First-principles data

hexagonal CaO (quicklime) [P6_3/mmc] by PET-OMAD-S (machine-learned potential) => polycrystalline shear modulus in the Voigt-Reuss-Hill approximation 35.74 GPa, modulus of elasticity (Hill average) 94.94 GPa, elastic tensor component C11 123.8 GPa, elastic tensor component C12 94.90 GPa, elastic tensor component C13 48.37 GPa, elastic tensor component C33 200.7 GPa [observed: CaO (Fm-3m): shear modulus 81 GPa, Young's modulus 200 GPa (ceramic)]
orthorhombic CrFeIr6 [Pmma], periodic 2/2 multilayer by SevenNet-0 (machine-learned potential) (remark: not the ground state) => polycrystalline shear modulus in the Voigt-Reuss-Hill approximation 88.10 GPa, modulus of elasticity (Hill average) 241.9 GPa, Poisson's ratio from the Hill-averaged bulk and shear moduli 0.373, longitudinal acoustic velocity (polycrystalline average) 4.793 km s⁻¹, transverse elastic wave velocity in the polycrystal 2.160 km s⁻¹, θD from elastic constants 301.9 K
tetragonal AgCu3Pd2 [I4/mmm], I4/mmm chemical order, 67% hetero-pairs by MACE-MPA-0 (machine-learned potential) => polycrystalline shear modulus in the Voigt-Reuss-Hill approximation 28.95 GPa, modulus of elasticity (Hill average) 80.81 GPa, highest zone-center phonon frequency of the computed cell 209.5 cm⁻¹, ΔE relative to the P4/mmm configuration -4.879 meV/atom, Poisson's ratio from the Hill-averaged bulk and shear moduli 0.396, longitudinal acoustic velocity (polycrystalline average) 4.099 km s⁻¹
tetragonal Ru3Si2Ta [P4/mmm] by PET-OMat-S (machine-learned potential) => polycrystalline shear modulus in the Voigt-Reuss-Hill approximation 91.44 GPa, modulus of elasticity (Hill average) 243.6 GPa, elastic tensor component C11 413.3 GPa, elastic tensor component C12 140.7 GPa, elastic tensor component C13 174.5 GPa, elastic tensor component C33 365.1 GPa